Calculated properties

[r2SCAN] hexagonal BeTaB (space group P-6m2): ΔHf = -0.73 eV per atom
[PET-MAD-S 1.6+D3(BJ) (machine-learned potential)] SbF4 (space group P1): volume = 14.8 Å3/atom [measured: SbF4 (P21/c): volume = 15.59 Å³/atom (diffraction)]
[PBEsol] orthorhombic Al2BaS2Se2 (space group Cccm): Debye temperature derived from elastic moduli = 252.8 K
[r2SCAN] monoclinic Cu2BaSb2 (space group C2/m): small-sphere absorption in water over the 400–700 nm range = 16 μm²/μm³, small-sphere absorption in water over the 700–1350 nm range = 5.7 μm²/μm³